DFT results

| crystal | space group | case | functional | atomic volume [Å^3/atom] | experimental value |
|---|---|---|---|---|---|
| AlGa₃In₃P₇ | R3m | - | r2SCAN+D3(BJ)-ATM | 22.4 | - |
| ordered Zr₀.₅Ti₀.₅Mo₇ | Cmmm | - | r²SCAN | 15.9 | - |
| InRuSc₄ | C2/c | - | r²SCAN | 22.9 | - |
| MgPd₈ | I4/mmm | - | r²SCAN | 15.0 | - |
| Bi₂SSc₂Sr₂ | I4/mmm | - | r2SCAN+rVV10 | 29.2 | - |
| Al₂Au₂Mg | Pmmn | - | r²SCAN | 18.0 | - |
| GaInN₄Sc₂ | Ima2 | pressurized to 7.5 GPa | PET-MAD-S 1.6+D3(BJ) (machine-learned potential) | 13.2 | - |
| F₇PuRb₂ | C2/c | - | r2SCAN+U | 16.2 | - |
| Al₂CLaMn₂ | P4/mmm | - | r²SCAN | 16.4 | - |
| K3Pr2YS6 | C2/m | - | r2SCAN+rVV10 | 27.1 | - |
| AlHg₄ | Immm | - | PBEsol | 21.9 | - |
| C₃HfTi₂ | P-3m1 | pressurized to 5 GPa | PBEsol | 12.5 | - |
| K2NaPbF8 | P2/m | - | r²SCAN | 16.1 | - |
| O₅Ta₂ | Cmmm | - | r²SCAN | 13.8 | O5Ta2 (Pmmm): volume = 12.73 Å³/atom (diffraction) |
| Cd₅SSe₃Te | Imm2 | - | SG4 | 28.6 | - |
| CaSb₂Sc | R-3m | - | r2SCAN+rVV10 | 28.4 | - |
| BiInS₂ | R-3m | ε_biax = +1.6% in the (0001) plane | PBEsol | 25.8 | - |
| LaS₄Sc₃ | Pm-3m | - | PBEsol | 19.4 | - |
| WCr22C6 | Fm-3m | - | r²SCAN | 10.6 | - |
| O₉PbSi₃Sr₂ | P-1 | - | r²SCAN | 14.5 | - |
| ordered Sn₀.₁₂₅Si₀.₈₇₅C | R3m | ε_biax = +1% in the (0001) plane | PET-MAD-S 1.6 (machine-learned potential) | 11.3 | - |
| Pd5CuCd4 | P4/mmm | - | r²SCAN | 16.3 | - |
| SiZr₂ | P-62m | - | r²SCAN | 19.8 | SiZr2 (I4/mcm): volume = 19.29 Å³/atom (diffraction) |
| AlCu₄Ni | P-6 | - | r²SCAN | 11.6 | - |